We ran r²SCAN, from the Fermi surface on β-Mn-type Mo3Al2C and found that its mean plasma frequency is 2.16 eV. When LiZnSi (#216) is calculated with linear response in PBEsol, the λep is 0.48. When KBa2SbO (Cmcm) is calculated with hybrid DFT (HSE06), the calculated VBM–CBM gap is 1.78 eV. When MgGe(BO3)2 (P-31c) is calculated with DFT (r2SCAN), the calculated minimum vertical gap between the valence and conduction bands is 4.81 eV. When LiPdCu6 (#123) is calculated with DFT (r2SCAN), the average volume per atom is 11.9 A^3/atom. When MgZnSe2 (#156) is calculated with HSE06@PBE, the calculated VBM–CBM gap is 2.65 eV. We ran at 0 K, r²SCAN+rVV10 on NaBiP2Se6 (#4) and found that its maximum clamped Pockels coefficient r^S is 7.16 pm/V, its clamped n³r along the optimal direction is 163.6 pm/V and its maximum clamped EO figure of merit n³r/εr (εr in the field direction) is 6.09 pm/V. When B1 strontium sulfide is calculated with PBEsol on HSE06 bands+SOC, the isotropically averaged electron mobility μe at 300 K is 55.30 cm²/Vs. When In2(NO2)Cl5 (C2) is calculated with rev-vdW-DF2, the ρ is 3.09 g/cc and the decomposition energy (negative if stable) is 96 meV per atom. We ran DFT-PBEsol on rock-salt KCl (Fm-3m) and found that its ρ is 2.029 g/cc, its mean NN distance is 3.124 Å, its lattice parameter a is 6.249 Å and its mean Cl-site bond distance (CN = 6) is 3.124 Å. Experiment gives KCl (Fm-3m) a density of 1.984 g/cm³ (single crystal, 293 K) and a = 6.293 Å (sylvite). We ran DFT (r2SCAN) on MgIr2Ga (#225) and found that its average volume per atom is 14.1 A^3/atom. When Si2O3Br2 (#150) is calculated with rev-vdW-DF2, the average volume per atom is 25.0 A^3/atom. We ran PW91 on MgGeN2 (R-3m) (-1.5% biaxial strain in the (0001) plane) and found that its hole eff. mass (directional harmonic avg.) is 0.685 m_e, its E_strained − E_unstrained is 7.530 meV per atom and its ⟨σ∥⟩ (tension positive) is -8.499 GPa. When alpha-quartz beryllium fluoride (#152) is calculated with SevenNet-0 (machine-learned potential), the average volume per atom is 12.1 A^3/atom. In the lab, BeF2 (P3121) shows a volume of 11.21 Å³/atom (100 K, diffraction). We ran a learned potential, quasi-harmonic to first order, on a structure that the potential relaxed and DFT didn't on Y3Pd4Ag4Sb4 (P-43m) and found that its coefficient of linear thermal expansion parallel to c at 300 K (machine learning force field) is 13.3 ppm/°C. We ran r²SCAN+rVV10 on CuTi2Se4 (C2/m) (remark: the magnetic order is undecided) and found that its net magnetic moment μ is 0.11 μB/atom. When Na2Mg5Cu4 (#139) is calculated with DFT (r2SCAN), the E_f is -0.01 eV atom⁻¹. We ran DFT (r2SCAN) on KYCu2P2 (#164) and found that its calculated VBM–CBM gap is 0.00 eV. We ran SCAN on cubic boron arsenide (#216) (+4.5% strain applied along the [111] axis) and found that its electron effective mass is 0.32 m_e. We ran DFT-PBEsol on Ga2AlPAs2 (Pm) and found that its hole eff. mass (directional harmonic avg.) is 0.160 m_e. When NaMn2F6 (#163) is calculated with DFT-PBE, the average volume per atom is 12.7 A^3/atom. We ran DFT-PBEsol on ZrVN (P4/nmm) and found that its E_f is -1.33 eV atom⁻¹. We ran DFT (r2SCAN) on LuNi3Zn2 (#191) and found that its ρ is 9.52 g/cc, its cohesive energy is 3.90 eV atom⁻¹ and its density of states at the Fermi energy is 0.48 per eV per atom. When sodium yttrium sulfide (NaYS2) (#166) (at p = 2 GPa) is calculated with PET-OMAD-S (machine-learned potential), the polycrystalline shear modulus in the Voigt-Reuss-Hill approximation is 32.00 GPa, the aggregate Young's modulus Y (VRH) is 80.73 GPa, the c11 is 115.2 GPa, the c12 is 34.28 GPa, the c13 is 34.96 GPa and the c33 is 77.09 GPa. When Ba2FeSnO6 (#123) is calculated with DFT (r2SCAN), the ρ is 6.86 g/cc, the decomposition energy (negative if stable) is 52 meV per atom, the cohesive energy is 5.22 eV atom⁻¹ and the density of states at the Fermi energy is 0.03 per eV per atom. When Pd2SbTe (#187) is calculated with DFT (r2SCAN), the average volume per atom is 21.3 A^3/atom. When YGa2 (#191) (at p = 1 GPa) is calculated with r²SCAN+SOC, the average volume per atom is 20.6 A^3/atom. Experiment gives YGa2 (P6/mmm) at ambient pressure a volume of 21.10 Å³/atom (diffraction). We ran DFT (r2SCAN) on LiPaP2 (Pbcn) and found that its average volume per atom is 20.7 A^3/atom. When gamma-palladium(II) chloride is calculated with r²SCAN+rVV10, the net magnetic moment μ is 0.00 μB/atom. When W2MoC3 (#187) is calculated with DFT (r2SCAN), the average volume per atom is 10.4 A^3/atom. We ran DFT (LDA) on MAX-phase Ti2CGe and found that its average volume per atom is 12.7 A^3/atom. We ran DFT-PBEsol on PtAu (#194) and found that its ρ is 20.38 g/cc and its density of states at the Fermi energy is 0.50 per eV per atom.